the learned potential PET-OMat, at its own relaxed structure and not DFT's predicts that VTeF (space group Pmmn) has a mean atomic volume of the MLFF-optimized structure of 23.21 Å3/atom.
the learned potential PET-MAD, at its own relaxed structure and not DFT's gives Ga2Sn2O7 (space group Pm) a mean atomic volume of the MLFF-optimized structure of 12.93 Å3/atom, a formation energy ΔE_f with structures relaxed and evaluated by a machine-learned interatomic potential of -1.906 eV per atom and a MLIP energy above competing phases (MLIP-relaxed structures) of 59 meV atom⁻¹.
the learned potential PET-MAD, at its own relaxed structure and not DFT's gives Sr2ZrSe4 (space group Cmmm) a mean atomic volume of the MLFF-optimized structure of 32.22 Å3/atom, a formation energy ΔE_f with structures relaxed and evaluated by a machine-learned interatomic potential of -2.002 eV per atom and a MLIP energy above competing phases (MLIP-relaxed structures) of 43 meV atom⁻¹.
the learned potential PET-MAD, at its own relaxed structure and not DFT's gives Y2MoO6 (space group P21/c) a mean atomic volume of the MLFF-optimized structure of 12.75 Å3/atom, a formation energy ΔE_f with structures relaxed and evaluated by a machine-learned interatomic potential of -3.190 eV per atom and a MLIP energy above competing phases (MLIP-relaxed structures) of 31 meV atom⁻¹. In the lab, Y2MoO6 (C2/c) shows a volume of 12.70 Å³/atom (diffraction).
the learned potential PET-OMATPES, at its own relaxed structure and not DFT's gives LaCo2F7 (space group Imma) a mean atomic volume of the MLFF-optimized structure of 14.10 Å3/atom, a formation energy ΔE_f with structures relaxed and evaluated by a machine-learned interatomic potential of -3.046 eV per atom and a MLIP energy above competing phases (MLIP-relaxed structures) of 117 meV atom⁻¹.
the learned potential PET-MAD, at its own relaxed structure and not DFT's predicts that La2MgSiN4 (space group I-4) has a mean atomic volume of the MLFF-optimized structure of 14.16 Å3/atom, a formation energy ΔE_f with structures relaxed and evaluated by a machine-learned interatomic potential of -1.267 eV per atom and a MLIP energy above competing phases (MLIP-relaxed structures) of 222 meV atom⁻¹.
the learned potential PET-MAD, at its own relaxed structure and not DFT's gives La2SiN2S2 (space group P-1) a mean atomic volume of the MLFF-optimized structure of 21.22 Å3/atom, a formation energy ΔE_f with structures relaxed and evaluated by a machine-learned interatomic potential of -1.901 eV per atom and a MLIP energy above competing phases (MLIP-relaxed structures) of 106 meV atom⁻¹.